First-principles data

At the r²SCAN and r²SCAN+rVV10 level, AlBS3 (space group Cmc2_1) shows a static dielectric constant ε_0 of 8.4. According to strained cells' levels (r²SCAN, without spin-orbit coupling), Cd2SiS4 (space group I-4) (temperature: 600, bands: hse06, carriers: holes, doping: 19) has a DP constant for holes of 1.4 eV. At the r2SCAN level, Dy2MgSi2 (space group P4/mbm) shows an incompressibility of 83 GPa. According to r2SCAN, Y3Mg2VS8 (space group R-3m) has an Y root mean square displacement (1D RMSD) at 0 K of 0.042 Å, a Mg root mean square displacement (1D RMSD) at 0 K of 0.059 Å, a V root mean square displacement (1D RMSD) at 0 K of 0.047 Å and a S root mean square displacement (1D RMSD) at 0 K of 0.052 Å. At the TASK level, InGaAl5Sb5As2 (space group P1) shows a calculated E_gap of 1.98 eV. According to HSE06, Ti2CGe MAX phase (space group P63/mmc) has a density of states within about 0.2 eV of the Fermi energy of 0.286 states/eV per atom. According to LDA, 2H-stannic sulfide (+0.75% shear strain between [0001] and [11-20]) has a calculated E_gap of 1.39 eV. Measurements on unstrained SnS2 (berndtite, P-3m1) find a band gap of 2.1 eV. At the r2SCAN level, germanium oxide (GeO2) (space group C222_1) shows an average QTAIM atomic volume of Ge of 7.8 Å³ and an average QTAIM atomic volume of O of 18.9 Å³. According to MACE-MPA-0 (a learned potential that was trained on PBE), at its own relaxed structure and not DFT's, rock-salt HfC (space group Fm-3m) has an E_form of -0.96 eV atom⁻¹. Experiment gives it a formation enthalpy of -208 kJ/mol, or -1.078 eV/atom (298 K). According to r²SCAN+rVV10, Rb2TiBr5Cl (space group I4mm) has a rubidium 4p occupation number per atom of 6.0, a rubidium 4p band centre (filled states only, valence band top at zero) of -9.38 eV, a titanium 3d occupation number per atom of 2.5, a bromine 4p occupation number per atom of 5.5, a bromine 4p band centre (filled states only, valence band top at zero) of -1.60 eV and a chlorine 3p occupation number per atom of 5.5. According to r2SCAN, thermessaite (K2Al(SO4)F3) has a square root of the a-axis mean-square displacement of F at 298 K of 0.116 Å, a √⟨u_b²⟩ of F at 298 K of 0.123 Å and a root mean square atomic displacement (F, ∥ c, 298 K) of 0.113 Å. At the r²SCAN+rVV10 level, C10H12ClNO3S (space group P-1) shows an E_above_hull of 245 meV per atom, an E_coh per atom of 4.66 eV atom⁻¹ and a calculated density of 1.55 g/cc. At the r2SCAN level, famatinite-type Cu3AsSe4 shows a ρλ product along the least favorable axis of 59.0 ×10⁻¹⁶ Ω m². At the r2SCAN level, VNiPt4 (space group Cmmm) (remark: metallic, and in good metals electrons carry most of the heat) shows a bulk-to-shear modulus ratio of 2.71, a longitudinal speed of sound of 4.63 km/s, a transverse elastic wave velocity v_t of 2.30 km/s, an average acoustic velocity of 2.58 km/s, a Debye temperature T_D of 318 K and a minimal lattice thermal conductivity (k_min) of 0.88 W m-1 K-1. According to HISS, a ScNb2Si2(100) slab (space group P4/mbm) (10.3 Å film) has a work function Φ of 3.83 eV. At the r²SCAN+rVV10 level, La4ThP5 (space group I4/m) shows a phosphorus 3p occupation number per atom of 3.8 and a centroid of the occupied P 3p PDOS (E_F = 0) of -2.37 eV. According to HISS, MgGa5 (space group R32) has a density of states within about 0.2 eV of the Fermi energy of 0.326 states/eV per atom. According to r²SCAN+U, Ba4Mn3ScO12 (space group R-3m) has a barium 5d density of states at the Fermi energy per eV per barium atom of 0.040, a manganese 3d density of states at the Fermi energy per eV per manganese atom of 0.32, a scandium 3d density of states at the Fermi energy per eV per scandium atom of 0.033 and an oxygen 2p density of states at the Fermi energy per eV per oxygen atom of 0.65. At the r2SCAN level, the aluminum–fluorine complex (Al(Sn)–F(O)) in rutile tin(IV) oxide shows a complex binding energy (Al(Sn)[-] + F(O)[+] → (Al(Sn)–F(O))[0], positive = bound) of 0.79 eV. At the HSE06 level, the (001) surface plane of cesium tetrabromomanganate (Cs2MnBr4) (space group Pnma) (Cs termination above 2 Br, from the bulk band edges) shows a CBM depth below vacuum of 1.41 eV. At the r²SCAN+rVV10 level, VBi (space group Pmma) shows a magnetic moment of 0.04 μ_B/atom. According to r2SCAN, AgMnCr4Se8 (space group F-43m) (remark: metallic, and in good metals electrons carry most of the heat) has a bulk-to-shear modulus ratio of 3.44, a longitudinal speed of sound of 4.29 km/s, a transverse elastic wave velocity v_t of 1.96 km/s, an average acoustic velocity of 2.21 km/s, a Debye temperature T_D of 236 K and a minimal lattice thermal conductivity (k_min) of 0.59 W m-1 K-1. At the r2SCAN level, SrMg2Au3 (space group Cmcm) shows a Bader partial charge averaged over Sr sites of 1.46 e, a Bader partial charge averaged over Mg sites of 1.55 e and a Bader partial charge averaged over Au sites of -1.52 e. According to r2SCAN, SrYIn2 (space group P4/mmm) has a Bader partial charge averaged over Sr sites of 1.24 e, a Bader partial charge averaged over Y sites of 1.47 e and a Bader partial charge averaged over In sites of -1.36 e. At the r2SCAN level, Y3Co2B2N3 (space group I4/mmm) shows a magnetic moment of 0.02 μ_B/atom. At the BLYP level, orthorhombic Ruddlesden–Popper La-4310 (space group Cmce) shows an atomic volume of 13.0 Å3/atom. Measurements on it find a volume of 12.16 Å³/atom (diffraction). According to MACE-MPA-0+D3(BJ) (machine-learned potential), ordered Sr0.75Ba0.25S (space group P4/mmm) has a Hill shear modulus of 31.70 GPa, an isotropic Young's modulus in the Voigt–Reuss–Hill (VRH) scheme of 78.08 GPa, a single-crystal elastic constant C11 of 87.83 GPa, a single-crystal elastic constant C12 of 41.00 GPa, a single-crystal elastic constant C13 of 16.45 GPa and a single-crystal elastic constant C33 of 112.7 GPa. According to r²SCAN+rVV10, Pb2Bi2Te4S (space group P-3m1) has an E_above_hull of 10 meV per atom, an E_coh per atom of 3.11 eV atom⁻¹, a calculated density of 7.73 g/cc and a SOC-corrected formation energy of -0.308 eV atom⁻¹. At the r2SCAN level, La4CuSi3 (space group Pmm2) shows a ρλ product along the least favorable axis of 98.3 ×10⁻¹⁶ Ω m² and a spin polarization of the current of 33 %. According to r²SCAN+rVV10 with HSE06 band edges, V2O5(001) (P2_1/m) covered by Th2N2Te(101) (I4/mmm) has a VBO (Th2N2Te − V2O5) of 2.68 eV and a CBO (Th2N2Te − V2O5) of 1.90 eV. According to r2SCAN, EuGe2O5 (space group C2/c) has a magnetic moment of 0.86 μ_B/atom. According to G0W0 from HSE06 with spin-orbit coupling, Sb4Te2S (space group R-3m) has a signed inversion gap at the G0W0 level (negative when bands are inverted) of -1.04 eV and a class margin from G₀W₀ quasiparticle energies of 0.96 eV.